At the r2SCAN+rVV10 level, the silver zirconium telluride Ag3ZrTe4 (P-43m, No. 215) shows a modulus of elasticity in shear of 4.3 GPa, a modulus of elasticity of 12.1 GPa, a Poisson's ratio ν of 0.40, a ρ_calc of 6.07 g/cm³, a bulk modulus −V(∂P/∂V) of 19.5 GPa and an A^U of 4.2.
At the r2SCAN level, the barium silver gallium germanide Ba2Ag4Ga3Ge (P-4m2, No. 115) shows a modulus of elasticity in shear of 14.6 GPa, a modulus of elasticity of 40.4 GPa, a Poisson's ratio ν of 0.38, a ρ_calc of 6.99 g/cm³, a bulk modulus −V(∂P/∂V) of 55.9 GPa and an A^U of 1.6.
According to r2SCAN, the titanium niobium carbide Ti3NbC4 (Cmmm, No. 65) has a modulus of elasticity in shear of 208 GPa, a modulus of elasticity of 499 GPa, a Poisson's ratio ν of 0.20, a ρ_calc of 5.66 g/cm³, a bulk modulus −V(∂P/∂V) of 276 GPa and an A^U of 0.01. In the lab, Ti0.75Nb0.25C (alloy, Fm-3m) shows a Young's modulus of 497 GPa (nanoindentation).
At the r2SCAN level, the Sc-Ir-Pt-Zn compound Sc4Ir2PtZn (R-3m, No. 166) shows a modulus of elasticity in shear of 58.4 GPa, a modulus of elasticity of 154 GPa, a Poisson's ratio ν of 0.32, a ρ_calc of 9.95 g/cm³, a bulk modulus −V(∂P/∂V) of 145 GPa and an A^U of 0.28.
According to r2SCAN, the Sc-Cu-Ag-Au compound Sc4CuAgAu2 (R-3m, No. 166) has a modulus of elasticity in shear of 41.1 GPa, a modulus of elasticity of 109 GPa, a Poisson's ratio ν of 0.33, a ρ_calc of 8.18 g/cm³, a bulk modulus −V(∂P/∂V) of 105 GPa and an A^U of 0.49.
According to r2SCAN, Sr4Al2O6(O2) (P1, No. 1) has a modulus of elasticity in shear of 31 GPa and a modulus of elasticity of 81 GPa.
At the r2SCAN level, the tantalum arsenide TaAs (I41md, No. 109) shows a modulus of elasticity in shear of 104 GPa and a modulus of elasticity of 264 GPa.
According to r2SCAN, Ba3(PO4)2 (R-3m) has a modulus of elasticity in shear of 37 GPa and a modulus of elasticity of 97 GPa.
At the r2SCAN level, the copper indium silicide Cu5InSi (P4/mmm, No. 123) shows a modulus of elasticity in shear of 41.9 GPa, a modulus of elasticity of 113 GPa, a Poisson's ratio ν of 0.35, a ρ_calc of 7.94 g/cm³, a bulk modulus −V(∂P/∂V) of 128 GPa and an A^U of 0.34.
At the r2SCAN+rVV10 level, BaBe2(BO3)F3 (P63, No. 173) shows a modulus of elasticity in shear of 47 GPa and a modulus of elasticity of 118 GPa.
At the r2SCAN level, VWAsP (Pmn21, No. 31) shows a modulus of elasticity in shear of 107 GPa, a modulus of elasticity of 262 GPa, a Poisson's ratio ν of 0.22, a ρ_calc of 9.43 g/cm³, a bulk modulus −V(∂P/∂V) of 155 GPa and an A^U of 0.63.
At the r2SCAN+rVV10 level, Ba8Sb4OF2 (I4/mmm) shows a modulus of elasticity in shear of 22.5 GPa, a modulus of elasticity of 56.9 GPa, a Poisson's ratio ν of 0.26, a ρ_calc of 5.34 g/cm³, a bulk modulus −V(∂P/∂V) of 40.1 GPa and an A^U of 0.29.